According to DFT (r2SCAN), Tc2N in P63/mmc has an unscreened Drude plasma energy of 5.35 eV, a lowest plasmon excitation energy of 12.25 eV, a solar-weighted absorptance of an optically thick sample of 41 %, a VLT (10 nm film) of 14 %, a spectral width of the hyperbolic regime of 0.00 eV and an average interband contribution to Im(ε) in the 800–2500 nm range of 33.
At the DFT (r2SCAN) level, MgZrPd2Ga2 in #164 shows an unscreened Drude plasma energy of 5.59 eV, a smallest principal Drude plasma energy ħω_p of 5.31 eV, a lowest plasmon excitation energy of 13.63 eV, a plasmonic quality factor −ε1/ε2 at 633 nm of 0.07, a solar-weighted absorptance of an optically thick sample of 41 % and a VLT (10 nm film) of 31 %.
According to DFT (r2SCAN), L10 AgAu has an unscreened Drude plasma energy of 8.74 eV, a smallest principal Drude plasma energy ħω_p of 8.38 eV, a plasmonic quality factor −ε1/ε2 at 633 nm of 6.6, a solar-weighted absorptance of an optically thick sample of 16 %, a VLT (10 nm film) of 63 % and an average interband contribution to Im(ε) in the 800–2500 nm range of 7.6. When Au0.5Ag0.5 (alloy, Fm-3m) is measured, the plasma energy is 9.02 eV (film, Drude term of a Drude plus two-critical-point model).
At the DFT (r2SCAN) level, Ca4PtSn3 in #25 shows an unscreened Drude plasma energy of 3.07 eV, a smallest principal Drude plasma energy ħω_p of 1.49 eV, a lowest plasmon excitation energy of 11.54 eV, a solar-weighted absorptance of an optically thick sample of 55 %, a VLT (10 nm film) of 32 % and a spectral width of the hyperbolic regime of 0.21 eV.
According to DFT (r2SCAN), MnNi4Pt in #65 has an unscreened Drude plasma energy of 5.53 eV, a plasmonic quality factor −ε1/ε2 at 633 nm of 0.41, a solar-weighted absorptance of an optically thick sample of 34 %, a VLT (10 nm film) of 20 %, a spectral width of the hyperbolic regime of 0.00 eV and an average interband contribution to Im(ε) in the 800–2500 nm range of 40.
According to DFT (r2SCAN), Mo4SiB in P4/mcc has an unscreened Drude plasma energy of 4.88 eV, a smallest principal Drude plasma energy ħω_p of 3.95 eV, a lowest plasmon excitation energy of 23.74 eV, a plasmonic quality factor −ε1/ε2 at 633 nm of 0.00, a solar-weighted absorptance of an optically thick sample of 37 % and a VLT (10 nm film) of 17 %.
According to DFT (r2SCAN), Fe2Rh in #63 has an unscreened Drude plasma energy of 5.70 eV, a smallest principal Drude plasma energy ħω_p of 5.35 eV, a solar-weighted absorptance of an optically thick sample of 40 %, a VLT (10 nm film) of 19 %, a spectral width of the hyperbolic regime of 0.00 eV and an average interband contribution to Im(ε) in the 800–2500 nm range of 27.
According to r2SCAN+rVV10, Ta3NbS8 in #166 has an unscreened Drude plasma energy of 4.35 eV, a smallest principal Drude plasma energy ħω_p of 1.31 eV, a lowest plasmon excitation energy of 21.48 eV, a plasmonic quality factor −ε1/ε2 at 633 nm of 0.21 and a solar-weighted absorptance of an optically thick sample of 56 %.